Simulation summary

Calculations on PbHfO3 (R3c) with at 0 K, r2SCAN yield a maximum clamped Pockels coefficient r^S of 14.24 pm/V, a clamped n³r along the optimal direction of 177.2 pm/V and a highest ratio of constant-strain n³r to relative permittivity along the field of 3.91 pm/V.
With PBE, we obtain for C2 Mo1 Y1 (Pnma) a total magnetic moment per atom of 0.00 μ_B/atom.
With r2SCAN+U, we obtain for F6 Ni1 Tc1 (R$\bar{3}$) an energy relative to competing phases of -69 meV/atom.
With PBE0, we obtain for Na1 Nb3 O9 Zn1 (Cc) a total magnetic moment per atom of 0.00 μ_B/atom.
Calculations on ZnRu2O6 (P42/mnm) with r2SCAN yield a crystallographic density D$_x$ of 6.31 g/cc and an E$_{coh}$ of 4.65 eV atom⁻¹.
Calculations on Al2 Mo1 (P6/mmm) with PBEsol yield a lowest optical phonon frequency at Γ (imaginary shown as negative) of -56.90 1/cm.
Calculations on Au3 In2 Sn4 (P3m1) with r2SCAN yield a crystallographic density D$_x$ of 9.70 g/cc, an E$_{coh}$ of 3.26 eV atom⁻¹ and a N(E$_F$) of 0.324 per eV per atom.
With r2SCAN, we obtain for Au1 Ba1 Sb1 (P6$_3$/mmc) a total magnetic moment per atom of 0.00 μ_B/atom.
With vdW-DF3-opt2, we obtain for zirconium diiodide (Pmn2$_1$) a total magnetic moment per atom of 0.00 μ_B/atom.
Calculations on a B2 Be2 C1 Lu1(112) slab (I4/mmm) with r2SCAN yield a surface energy of 1.10 J/m².
Calculations on KSb2F11 (P-1) with r2SCAN yield a crystallographic density D$_x$ of 4.01 g/cc, an energy relative to competing phases of -2 meV/atom and an E$_{coh}$ of 3.73 eV atom⁻¹.
With r2SCAN, we obtain for Al4 Ca3 Y5 (P4/mmm) a crystallographic density D$_x$ of 3.24 g/cc, an energy relative to competing phases of 55 meV/atom, an E$_{coh}$ of 3.71 eV atom⁻¹ and a N(E$_F$) of 0.62 per eV per atom.
With r2SCAN+U, we obtain for ferric oxide (C2) a maximum atomic magnetic moment μ$_{max}$ of 3.96 μB, a magnetization of 0.32 T and an energy of the lowest non-ferromagnetic order relative to the ferromagnetic state of -224 meV per magnetic atom. In the lab, Fe2O3 (maghemite) shows a saturation magnetisation of 0.54 T. In the lab, Fe2O3 (α, corundum, R-3c) shows an ordered moment of 5 μB (for Fe, approximate, neutron diffraction).
With PBEsol, we obtain for fcc iridium (under 5 GPa) a volume of 13.9 A^3/atom. When Ir (Fm-3m) at ambient pressure is measured, the volume is 14.15 Å³/atom (diffraction).
Calculations on Cs4 S3 Te1 Zn2 (Cm) with r2SCAN+rVV10 yield a total magnetic moment per atom of 0.00 μ_B/atom.
Calculations on Al1 Ga2 P1 Sb2 (Imm2) with LDA (remark: doubtful: the gap is so narrow that the bands may be inverted) yield a m$_h$* (harmonic average over directions) of 0.096 m₀.